Computed values

formula	symmetry	case	method	result	experiment
Cl14Co3Tl8	C2, #5	-	a learned potential, harmonic, at constant volume, on a structure that the potential relaxed and DFT didn't	constant-volume heat capacity CV at 298 K (MLIP, harmonic approximation) 600 J/(mol K)	-
LiN2NaO6	R-3, #148	element: Li	a learned potential, harmonic, at constant volume, on a structure that the potential relaxed and DFT didn't	constant-volume heat capacity CV at 298 K (MLIP, harmonic approximation) 160 J/(mol K)	-
ordered Mg0.25Zn0.75Se	P-43m, #215	-	PBEsol	orientationally averaged electronic relative permittivity εr,∞ 6.669; linear CTE α_avg (300 K) 6.351 ×10⁻⁶ K⁻¹; overall Grueneisen parameter (T = 300 K) 0.688; constant-pressure heat capacity at 300 K 47.12 J/(mol K); S_298.15 71.24 J/(mol K); isotropically averaged refractive index n(λ → ∞) 2.583	-
half-Heusler zirconium nickel stannide (ZrNiSn)	-	-	PET-OMAD-S (machine-learned potential)	lowest zone-center optical phonon frequency (negative if imaginary) 196.9 cm^-1; linear CTE α_avg (300 K) 9.176 ×10⁻⁶ K⁻¹; overall Grueneisen parameter (T = 300 K) 1.650; constant-pressure heat capacity at 300 K 71.31 J/(mol K); S_298.15 95.13 J/(mol K)	linear thermal expansion coefficient 11 10⁻⁶/K (323 to 673 K, high-temperature X-ray diffraction)
cubic antiperovskite Ca3OSn	-	temperature: 300	self-consistent phonons (a learned potential corrected by r²SCAN, on DFT's structure as the potential relaxed it when warm)	vibrational free energy F_vib at T = 300 K (SCPH, r²SCAN-corrected ML potential) -11.5 meV atom⁻¹; vibrational entropy at 300 K by SCPH in a potential corrected to r2SCAN 153.5 J/(mol K); dynamical stabilization temperature (SCPH, r2SCAN-corrected potential) 0.0 K	-
BiKSn	P6_3mc, #186	-	PET-OMAD-S (machine-learned potential)	lowest zone-center optical phonon frequency (negative if imaginary) 26.84 cm^-1; linear CTE α_avg (300 K) 20.85 ×10⁻⁶ K⁻¹; CTE perpendicular to c at 300 K 4.226 ×10⁻⁶ K⁻¹; linear expansion coefficient α∥c at 300 K 54.10 ×10⁻⁶ K⁻¹; overall Grueneisen parameter (T = 300 K) 1.129; constant-pressure heat capacity at 300 K 75.15 J/(mol K)	-
ThPtSi	I41md	-	PBEsol, quasi-harmonic to first order, at constant pressure, with the electrons' part, if any	constant-pressure heat capacity at 300 K calculated with PBEsol 72.6 J/(mol K)	-
Ga3P2Sb	P3m1, #156	-	PET-OMAD-S (machine-learned potential)	lowest zone-center optical phonon frequency (negative if imaginary) 50.42 cm^-1; linear CTE α_avg (300 K) 4.241 ×10⁻⁶ K⁻¹; CTE perpendicular to c at 300 K 5.629 ×10⁻⁶ K⁻¹; linear expansion coefficient α∥c at 300 K 1.464 ×10⁻⁶ K⁻¹; overall Grueneisen parameter (T = 300 K) 0.505; constant-pressure heat capacity at 300 K 136.50 J/(mol K)	-
Cl15K6Rb4Tl5	C2/m, #12	-	a learned potential, harmonic, at constant volume, on a structure that the potential relaxed and DFT didn't	constant-volume heat capacity CV at 298 K (MLIP, harmonic approximation) 732 J/(mol K)	-
Al2Be3Ni	Cmcm, #63	-	PBEsol, quasi-harmonic to first order, at constant pressure	constant-pressure heat capacity at 300 K calculated with PBEsol 119.4 J/(mol K)	-
LiWSbO6	P42nm	-	a learned potential, harmonic, at constant volume, on a structure that the potential relaxed and DFT didn't	constant-volume heat capacity CV at 298 K (MLIP, harmonic approximation) 162.0 J/(mol K)	-
Al9Os3Pa2	Cmcm, #63	-	r²SCAN, quasi-harmonic to first order, at constant pressure, with the electrons' part, if any	heat capacity at constant pressure at 300 K (r2SCAN) 316 J/(mol K)	-